Calculated properties

Formula & Space group & System & measured & Theory & Bulk modulus B [GPa] \\
\hline
B1 BaO & - & 6 GPa & BaO (Fm-3m) at ambient pressure: bulk modulus = 70.7 GPa (298 K, adiabatic) & PET-OMAD-S (machine-learned potential) & 99 \\
ZrTi3Ni4Sn4 & P-43m & - & - & PET-OMAD-S (machine-learned potential) & 128 \\
orthorhombic MnBeSi & Imm2 & - & - & DFT (r2SCAN) & 152 \\
2H-LiNbS₂ & - & - & - & DFT (PBEsol) & 88 \\
GaAl2PAs2 & I-4m2 & - & - & PET-OMAD-S (machine-learned potential) & 71 \\
NbTaN2 & P-3m1 & - & - & DFT (PBEsol) & 340 \\
cubic ordered Ba₀.₅Sr₀.₅ & Pm3̄m & - & - & DFT (PBEsol) & 10 \\
layered LiRhO₂ & - & uniaxially strained by +1.6% along [112̄0] & - & DFT (PBEsol) & 127 \\
W & Im-3m & - & bulk modulus = 312 GPa & DFT (PBEsol) & 327 \\
fluorite-type CuAl₂ & - & - & CuAl2 (I4/mcm): bulk modulus = 113.4 GPa (4.2 K, ultrasonic pulse-echo) & DFT (PBE) & 97 \\
tetragonal NbAs & I4₁md & 10 GPa & NbAs (tetragonal, I41md): bulk modulus = 179.6 GPa (powder, 300 K, high-pressure XRD) & DFT (PBEsol) & 220 \\
hexagonal NiSe & P6₃/mmc & without spin polarization & - & DFT (r2SCAN) & 125 \\
rock salt PbTe & Fm3̄m & - & bulk modulus = 40.1 GPa & DFT (LDA) & 49 \\
zinc blende GaP & - & biaxially strained by -0.5% in the (001) plane & unstrained GaP (zincblende, F-43m): bulk modulus = 88 GPa & DFT (PBEsol) & 87 \\
monoclinic BiAuTe & C2/c & - & - & r2SCAN+rVV10 & 40 \\
orthorhombic NbMo & Cmme & - & - & vdW-DF & 202 \\
orthorhombic VRuP & Pnma & without spin polarization & - & DFT (r2SCAN) & 256 \\
γ-LiBO₂ & - & biaxially strained by +0.75% in the (001) plane & - & DFT (PBEsol) & 159 \\
rhombohedral NaNCO & R3m & biaxially strained by +2% in the (112̄0) plane & - & DFT (PBEsol) & 22 \\
cubic Al₄PN₃ & P4̄3m & - & - & PET-OMAD-S (machine-learned potential) & 158 \\
monoclinic Be₄SiB₄ & Cc & - & - & DFT (PBE) & 172 \\
MgZnTe2 & P-4m2 & - & - & DFT (LDA) & 46 \\
cubic Be₃HgTe₄ & P4̄3m & - & - & DFT (PBEsol) & 55 \\
orthorhombic LiC & Immm & biaxially strained by -0.8% in the (001) plane & unstrained LiC (Immm): bulk modulus = 39 GPa (powder, synchrotron XRD in a diamond anvil cell) & DFT (PBEsol) & 47 \\